CaIn3Sn2 [Cmmm] was studied in r2SCAN meta-GGA, where its crystal density equals 6.45 g/cm3.
Within r2SCAN+rVV10, CsLaCdBr6 [P-31c] is found to have a mean Bader charge on cesium atoms of 0.87 e, a mean Bader charge on lanthanum atoms of 2.03 e, a mean Bader charge on cadmium atoms of 1.11 e and a mean Bader charge on bromine atoms of -0.67 e.
Within HSE06+D3, holmium orthovanadate [I41/amd] (remark: 4f levels left out) is found to have a calculated band gap of 4.61 eV. In experiments on HoVO4 (I41/amd), the band gap is 3.79 eV (optical absorption).
cubic ZrO2 [Fm-3m] was studied in DFT (PBEsol), where its static k value equals 40.3. As measured, it has a static permittivity of 29.3 (cubic).
MgCr3S4 [C2/c] (element: Cr) was studied in r2SCAN+U+V, where its average Hubbard interaction ⟨U⟩ by the linear-response (LR) method at the r2SCAN level equals 5.91 eV and its mean extended Hubbard parameter V for metal–ligand pairs (r2SCAN, linear response) equals 0.28 eV.
Within r2SCAN+SOC, ZnSn [Pm-3m] is found to have a V/N of 21.3 Å³/atom.
LiCuIn2Se4 [I-42m] was studied in r2SCAN meta-GGA, where its m_h* (harmonic average over directions) equals 0.433 m_e.
CdGa2TeSe3 [P1] was studied in r2SCAN+SOC, where its SO split-off energy equals 0.52 eV, its VB spin splitting equals 0.00 meV, its spin-splitting coefficient α_VB equals 0.09 eV Å, its magnitude of the conduction-band spin splitting equals 0.00 meV and its conduction-band spin-splitting coefficient α equals 0.18 eV Å.